DFT results

crystal; symmetry; system; functional; remark; result; observed
CuIn2S4; Fd-3m; -; r2SCAN meta-GGA; -; "electric field gradient asymmetry η at the sulfur nucleus 0.00; absolute value of the nuclear quadrupole coupling constant of sulfur 3.86 MHz; max. NQR freq. (S) 1.93 MHz"; -
Mo3VSe5Te3; Pm; -; rev-vdW-DF2; -; computed energy band gap 0.00 eV; -
ZnSbF5; P2_1/c; -; r2SCAN meta-GGA; -; "principal component of the electric field gradient at the zinc site 4.44 ×10²¹ V/m²; electric field gradient asymmetry η at the zinc nucleus 0.50; absolute value of the nuclear quadrupole coupling constant of zinc 13.1 MHz; max. NQR freq. (Zn) 3.76 MHz; principal component of the electric field gradient at the antimony site -24.5 ×10²¹ V/m²; electric field gradient asymmetry η at the antimony nucleus 0.04"; -
Ta4CS5; C2/m; -; r2SCAN meta-GGA; -; average interband ε₂ between 800 and 2500 nm 7.1; -
Hf5Mn4In; P4/mmm; -; r²SCAN + SOC; -; "magnetocrystalline anisotropy constant 11.9 MJ/m³; E_MCA 6.6 meV per magnetic atom"; -
CuGaGeS4; I-4; holes; HSE06 + SOC; -; "maximum PF/τ at 300 K 29 ×10¹⁰ W/(m K² s); maximum PF/τ at 600 K 64 ×10¹⁰ W/(m K² s); maximum PF/τ at 900 K 81 ×10¹⁰ W/(m K² s)"; -
Cd4ZnTe5; R3m; -; r²SCAN+rVV10 shifted to the HSE06 gap; -; "computed optical absorption onset relative to Eg 0.08 eV; direct-transition absorption onset at α = 10 × 10⁴ cm⁻¹ 2.84 eV; α_direct at λ = 589 nm 3.9 per μm; ideal solar conversion efficiency of a 0.5 micron thick PV cell without phonon-assisted absorption 28.0 %"; -
TiV2Mo; P4/mmm; -; r2SCAN meta-GGA; -; magnetic moment 0.00 Bohr magnetons per atom; -
Na5SnAs3; P2_1/c; -; r2SCAN meta-GGA; -; "principal component of the electric field gradient at the tin site -6.43 ×10²¹ V/m²; electric field gradient asymmetry η at the tin nucleus 0.62"; -
LiY5Mo2O12; Cm; -; r²SCAN+U; -; "energy above hull (E_hull) 47 meV atom⁻¹; volumetric mass density 5.41 g/cm3"; -
Fe2Pd6Ge; Fmmm; -; r2SCAN meta-GGA; -; "average net Bader charge per Fe atom 0.81 e; average net Bader charge per Pd atom -0.35 e; average net Bader charge per Ge atom 0.46 e"; -
ordered Ge0.5Si4.5C; Pmm2; +2.4% uniaxial strain along [100]; rev-vdW-DF2; -; computed energy band gap 0.00 eV; -
cuprite-type Ag2O; -; -; r2SCAN meta-GGA; -; E_f -0.15 eV atom⁻¹; formation enthalpy -31 kJ/mol (298 K, Kubaschewski thermochemical tables)
SrCaAg2Bi2; P-3m1; -; r²SCAN+rVV10; -; "minimum Ag–Bi interatomic distance 2.82 Å; minimum Ca–Ag interatomic distance 3.26 Å; minimum Sr–Bi interatomic distance 3.49 Å"; -
MgTiNi2Sb2; I-42d; -; r²SCAN + SOC; The undoped crystal's own electrons and holes change the coefficient by 10 μV/K or more up to 10¹⁹ per cm³ at 600 K and up to 10²⁰ at 900 K, and the second set's often at heavier doping and lower temperature too. Those values hang on the gap, and on giving electrons and holes the same relaxation time. HSE06 gives these bands a gap of 0.54 eV; "Seebeck coefficient at zero doping and T = 300 K 60 μV K⁻¹; Seebeck coefficient at zero doping and T = 600 K 67 μV K⁻¹; Seebeck coefficient at zero doping and T = 900 K 83 μV K⁻¹"; -
Ba2GeS4; P2_1/m; -; r²SCAN+rVV10; -; mean atomic volume 27.3 Å³/atom; Ba2GeS4 (Pnma): volume 26.92 Å³/atom (diffraction)
C7H8ClNOZn; P212121; -; r²SCAN+rVV10; -; "carbon 2p occupation number per atom 2.8; DOS-weighted average of E − E_VBM over occupied C 2p states -4.81 eV; oxygen 2p occupation number per atom 5.0; DOS-weighted average of E − E_VBM over occupied O 2p states -2.94 eV; chlorine 3p occupation number per atom 5.7; DOS-weighted average of E − E_VBM over occupied Cl 3p states -1.25 eV"; -
Ti2Hg; I4/mmm; -; rVV10; -; frequency of the lowest Γ-point optical mode (negative values denote imaginary frequencies) 88.96 1/cm; -
NZP-type KHf2(PO4)3; -; at 300 K; r2SCAN meta-GGA; -; cubic anharmonic force as a percentage of the harmonic force at classical thermal displacements 13; -
tetragonal SrMoO4; -; N(O); HSE06 hybrid DFT; further charges may be stable; "(+2/+3) thermodynamic transition level above the valence band edge 1.63 eV; (+2/+3) thermodynamic transition level below the conduction band edge 3.62 eV; (+1/+2) thermodynamic transition level above the valence band edge 1.78 eV; (+1/+2) thermodynamic transition level below the conduction band edge 3.46 eV; (0/+1) thermodynamic transition level above the valence band edge 1.98 eV; (0/+1) thermodynamic transition level below the conduction band edge 3.27 eV"; -
melt-quenched amorphous Hf0.74Ti0.26Ox; -; -; r²SCAN+rVV10; "a learned potential made the glass; this method failed its lab check; its conductivities tend to be low"; "κAF at 100 K 0.405 W/mK; κAF at 150 K 0.574 W/mK; κAF at 200 K 0.707 W/mK; κAF at 250 K 0.805 W/mK; κAF at 400 K 0.965 W/mK; κAF at 500 K 1.02 W/mK"; -
Y2Co5Si4; Fmmm; -; r2SCAN meta-GGA; -; mean atomic volume 14.3 Å³/atom; -
Eu2Co(BO3)2; C2/m; -; r²SCAN+U; -; "minimum B–O interatomic distance 1.37 Å; minimum Co–O interatomic distance 2.11 Å; minimum Eu–O interatomic distance 2.55 Å"; -
(021)-oriented AsPO5 surface; P2_12_12_1; -; r2SCAN meta-GGA; perhaps lowered by a distortion; surface energy 1.14 J m-2; -
TaO2; I4_1/a; -; HSE06 + SOC; -; "σa/τ (undoped, 900 K) 0.0035 ×10¹⁸ per Ω m s; intrinsic σ/τ along c at 900 K 0.0044 ×10¹⁸ per Ω m s"; -
InGaS2Se; Cmc2_1; -2.25% uniaxial strain along [010]; r²SCAN+D3(BJ); -; mean atomic volume 22.9 Å³/atom; -
KGa2F6; Fm-3m; -; r2SCAN meta-GGA; -; "absolute reflectance anisotropy between polarizations at 633 nm 0 points; imaginary part of the interband dielectric function averaged over 800–2500 nm 0.0; average 700–1350 nm optical absorption per particle volume for a small spherical nanoparticle in water 71.6 μm² per μm³; average 400–700 nm optical absorption per particle volume for a small spherical nanoparticle in water 3.6 μm² per μm³"; -
Li4MgSeO6; C2; -; HSE06 hybrid DFT; -; "computed min. direct gap 4.99 eV; computed Eg^SOC 4.68 eV"; -
Sr2BiInO6; Pn-3; -; r2SCAN meta-GGA; -; "electron effective mass for density of states calculations 0.37 m0; electron effective density of states (Nc) at 300 K 5.5e+18 per cm³; energy separation to the next conduction band 2.28 eV; effective hole mass 1.8 m0; valence-band density-of-states effective mass 3.3 m0; VB effective density of states at 300 K 1.5e+20 per cm³"; -
Sr5PbTe6; C2/m; -; r²SCAN+rVV10; -; conduction-band effective mass 0.38 m0; -
BaAg2SnSe2S2; C2; -; r²SCAN+rVV10 and r²SCAN; -; "single-crystal elastic constant C11 60.9 GPa; single-crystal elastic constant C12 31.5 GPa; single-crystal elastic constant C13 34.1 GPa; single-crystal elastic constant C22 51.1 GPa; single-crystal elastic constant C23 33.7 GPa; single-crystal elastic constant C33 72.6 GPa"; -
Cu3Se2; R32; at 12 GPa; DFT-LDA; -; density of electronic states g(E) within roughly 0.2 eV on either side of the Fermi level 0.773 states/eV per atom; -